Computed values

Crystal, Space group, Case, Functional, Result, measured
CaCu2GeS4, "I-42m, no. 121", -, r2SCAN, largest linear electro-optic coefficient 3.52 pm/V; largest EO figure of merit n³r 60.8 pm/V; largest n³r divided by the dielectric constant along the field 6.29 pm/V, -
α-ZrSb2, -, -, r2SCAN, colour parameter L* 77; CIELAB red-green coordinate a* 1; b* (CIELAB color) -1; CIELAB chroma 1, -
6H-Ba3CoSb2O9, -, -, r2SCAN+U, "Pugh's ratio B/G 2.46; longitudinal sound velocity v_L 5.18 km/s; transverse elastic wave velocity v_t 2.66 km/s; mean acoustic wave velocity 2.98 km/s; θ_Debye 364 K; κ_ph,min 0.98 W/m·K", -
platinum rhodium selenide (PtRh5Se8), "F-43m, no. 216", -, r2SCAN, interband imaginary permittivity ε″ at 3 eV 12; interband imaginary permittivity ε″ at 5 eV 4.6, -
(10-1) ZrP2O5F4 surface, "P21/m, no. 11", -, r2SCAN+rVV10, surface energy σ 0.15 J m-2, -
strontium oxide (SrO2), "Pa-3, no. 205", -, r2SCAN+D4, mean atomic volume 15.9 Å3/atom, SrO2 (I4/mmm): volume = 13.76 Å³/atom (diffraction)
intermetallic Pd3AuSn2, "P-3m1, no. 164", -, MS0, mean atomic volume 16.8 Å3/atom, -
In0.4375Al0.4375Ga0.125P/GaAs interface (substrate: GaAs(001)), -, -, HSE06 + SOC, VBO (first layer relative to the second layer) -0.721 eV; computed band gap E_g of the first layer 2.16 eV; computed band gap E_g of the second layer 1.30 eV, -
Sc3Sb2Te, "P63/mmc, no. 194", -, PBEsol, mean atomic volume 24.6 Å3/atom, -
LaCrGeO5, "Pbam, no. 55", -, r2SCAN+U and HSE06, static dielectric constant ε_0 12.3, -
GdNi2B2C, "I4/mmm, no. 139", -, r2SCAN, net magnetic moment μ 1.21 μB/atom, "saturation moment per atom = 1.2 μB (single crystal, in a saturating field, 1.5 K, extraction magnetometry)"
Zr5Sn3Te, P63/mcm, -, r2SCAN, Zr 4d partial density of states at the Fermi level per eV per Zr atom 0.49; Sn 5s partial density of states at the Fermi level per eV per Sn atom 0.003; Sn 5p partial density of states at the Fermi level per eV per Sn atom 0.048; Te 5s partial density of states at the Fermi level per eV per Te atom 0.003; Te 5p partial density of states at the Fermi level per eV per Te atom 0.088, -
Lu4Ir7Ge6, Im-3m, -, r2SCAN, bare conduction-electron plasma energy E_p 2.66 eV; first (lowest) plasmon energy 17.89 eV; total solar absorptance of an opaque surface 54 %; luminous transmittance of a 10 nm thick film 21 %; average interband ε₂ between 800 and 2500 nm 11, -
Cd2SiO4, "Fddd, no. 70", mobile electrons, r2SCAN + SOC, Seebeck coefficient α for a doping density of 1e+18/cm³ at 900 K -490 μV K⁻¹; Seebeck coefficient α for a doping density of 1e+19/cm³ at 900 K -295 μV K⁻¹; Seebeck coefficient α for a doping density of 1e+20/cm³ at 900 K -123 μV K⁻¹, -
barium zinc oxide (BaZnO2), "P3121, no. 152", -, HSE06, computed E_g (direct) 3.96 eV, -
Ga7Al7O12F2, "P-1, no. 2", short dopant–dopant distance, SevenNet-l3i5 (machine-learned potential), defect pairing energy (negative when pairing is favourable) 0.022 eV, -